Calculated properties

compound, symmetry, system, measured, method, remark, result
Nb4Co5Sb5, I-4, -, -, r2SCAN meta-GGA, -, electron density of states mass 4.8 m_e; effective density of conduction states at 300 K 2.6e+20 per cm³; distance to the next conduction band 0.01 eV; hole mass 2.9 m_e; hole density of states mass 8.0 m_e; effective density of valence states at 300 K 5.7e+20 per cm³
BrCeCu6O8, Fm-3m, -, -, r2SCAN meta-GGA, -, absorption of a small sphere in water (400 to 700 nm) 14 μm²/μm³; absorption of a small sphere in water (700 to 1350 nm) 5.3 μm²/μm³
AgSc5Se8 (silver scandium selenide), F-43m, -, -, r²SCAN+rVV10, -, highest phonon frequency 308 cm-1; highest longitudinal phonon frequency at gamma 308 cm-1; mean phonon frequency 159 cm-1; Debye temperature of the mean phonon frequency 304 K; widest phonon gap 17 cm-1; zero point energy 29.5 meV/atom
Hg3ZnS3Se, Pm, -, -, MACE-MPA-0 (machine-learned potential), -, shear modulus (Hill average) 15.77 GPa; Young's modulus (Hill average) 42.62 GPa; highest zone-centre vibration of the computed cell 266.0 cm⁻¹; Poisson's ratio (Hill average) 0.351; longitudinal speed of sound in a polycrystal 3.203 km/s; transverse speed of sound in a polycrystal 1.534 km/s
β-Ca2SiO4, P21/c, "N on O's site, site 4e at 0.33 0.75 0.31", -, r²SCAN with HSE06 band edges, -, emission width at 300 K (electron capture at charge 0) 0.77 eV
AgCaO9P3, P-1, conduction electrons, -, r²SCAN + spin-orbit coupling, -, Seebeck coefficient at 600 K (doping 1e+18 per cm³) -522 μV/K; Seebeck coefficient at 600 K (doping 1e+19 per cm³) -325 μV/K; Seebeck coefficient at 600 K (doping 1e+20 per cm³) -146 μV/K; Seebeck coefficient at 600 K (doping 1e+21 per cm³) -34 μV/K
MgO6Pb2Te(110) surface, Fm-3m, "terminated by 2 O over Pb2MgTeO2, from the bulk band edges", -, HSE06 hybrid DFT, -, surface electron affinity 2.8 eV
α-quartz silica, -, complex formed by an arsenic-on-silicon substitution and an arsenic-on-silicon substitution (AsSi–AsSi), -, r2SCAN meta-GGA, the host may rearrange around As_Si–As_Si(-2), binding energy (positive if they attract) (As_Si(-1) + As_Si(-1) → As_Si–As_Si(-2)) 0.50 eV
EuMgH4, Cmc21, -, -, r²SCAN shifted to the HSE06 gap, -, computed onset above band gap 0.44 eV; onset of direct absorption at 10 per μm 2.12 eV; direct absorption at 589 nm 8.7 per μm; efficiency of an ideal solar cell 0.5 μm thick by direct absorption 16.7 %
Ir-Ag compound IrAg6, I4/mmm, -, -, DFT (PBEsol), -, volume 16 Å³ per atom
CsCmNb2O7, Pmc2_1, -, -, r2SCAN meta-GGA, -, volume 15 Å³ per atom
Cs2Np2S5 (cesium neptunium sulfide), Cmce, 237Np Mössbauer parameters, -, r²SCAN+rVV10, -, isomer shift against NpAl2 (Np) 1 mm/s
Ti-Ir-Au compound TiIrAu, -, "slab cut parallel to the (100) plane, approximately 13 Å thick, indexed in the ordered unit cell, with Ag on the outermost Au sites", -, DFT-LDA, -, work function 4.6 eV
V-W-Mo compound VW14Mo, Cmmm, -, -, r2SCAN meta-GGA, -, field gradient Vzz (V) -0.01 ×10²¹ V/m²
bismuth selenoiodide (BiSeI), P2_1/m, "2D sheet, 1L", "BiSeI (Pnma): smallest direct gap 1.39 eV (film, room-temperature photoluminescence peak)", HSE06+D3, -, computed smallest direct gap 2.684 eV; hole mass (harmonic mean over directions) 0.827 m_e
Be5Au contact on Si(110), -, -, -, r²SCAN with HSE06 band edges, this method failed its lab check, electron barrier 0.52 eV; hole barrier 0.60 eV
ε-titanium monoxide, -, -, -, r2SCAN meta-GGA, -, plasma energy 1.9 eV; root mean square Fermi speed 0.41 ×10⁶ m/s; coupling weighted logarithmic mean phonon energy 34 meV; coupling weighted root mean square phonon energy 42 meV; lambda times mean square phonon energy 170 meV²; phonon energy below which half of lambda lies 35 meV
Nb3O5 (niobium oxide), Cc, -, -, r2SCAN meta-GGA, -, magnetic moment 0.0 μB per atom
γ′-Co3Ti, -, compare: mixture, volume 11.38 Å³/atom (diffraction), DFT (PBEsol), -, volume in PBEsol 10.98 Å³ per atom; formation energy in PBEsol -0.286 eV per atom; largest moment on an atom in PBEsol 0.25 μB
Ag2O3(010) (Fdd2) grown on NiBr2(0001) (R-3m), -, -, -, r²SCAN+rVV10 with HSE06 band edges, -, valence offset (film less substrate) 0.24 eV; conduction offset (film less substrate) -1.34 eV
Sc-Fe-Pd compound Sc2FePd, P4/mmm, -, -, optB88-vdW, -, formation energy -0.6 eV per atom
NaPuVCl6 (sodium plutonium vanadium chloride), P-31c, -, -, r²SCAN+U+rVV10, -, formation energy -2.0 eV per atom
La2ZnSi, Pmc21, -, -, r²SCAN+SOC, -, density of states within about 0.2 eV of the Fermi level 0.958 states/eV per atom
lithium pyroarsenate (Li4As2O7), P-1, -, -, r2SCAN meta-GGA, -, elastic constant (C45) -1.1 GPa; elastic constant (C46) -1.0 GPa; elastic constant (C56) 1.9 GPa
NbNiZn2, I4/mmm, -, -, r2SCAN meta-GGA, -, nearest neighbours (Ni–Zn) 2.56 Å; nearest neighbours (Nb–Ni) 2.60 Å; nearest neighbours (Nb–Zn) 2.76 Å
La2HfSe5 (lanthanum hafnium selenide), Pnma, at 300 kelvin, -, r2SCAN meta-GGA, -, cubic forces at classical thermal displacements percent of harmonic 16; four phonon percent of heat carrying phonons scattering 9; tunnelling percent of conductivity 19
Co-Rh-Ir compound Co2RhIr2, P-3m1, -, -, r²SCAN + spin-orbit coupling, -, "orbital moments (spins along c, Co) 0.101 μB; orbital moments (spins along c, Rh) 0.005 μB; orbital moments (spins along a, Rh) -0.011 μB"
Ca-Mg-Au compound CaMg2Au2, I4/mmm, -, -, r2SCAN meta-GGA, -, interband ε2 (0.5 eV) 43; interband ε2 (0.75 eV) 69; interband ε2 (1 eV) 32; interband ε2 (1.25 eV) 17; interband ε2 (1.5 eV) 17; interband ε2 (2 eV) 12
AuClCs4I2, P2/m, -, -, DFT (PBEsol), -, volume 49 Å³ per atom
SiO2(001) (I-42d) on NaBr(100) (Fm-3m), -, -, -, r²SCAN+rVV10, -, shortest distance across 2.16 Å
Fr4Mg2S3Se, Cm, -, -, HSE06 hybrid DFT, -, formation energy -1.3 eV per atom
Ti(0001)/KBr(001) interface, -, -, -, r²SCAN+rVV10 with HSE06 band edges, -, electron barrier 0.89 eV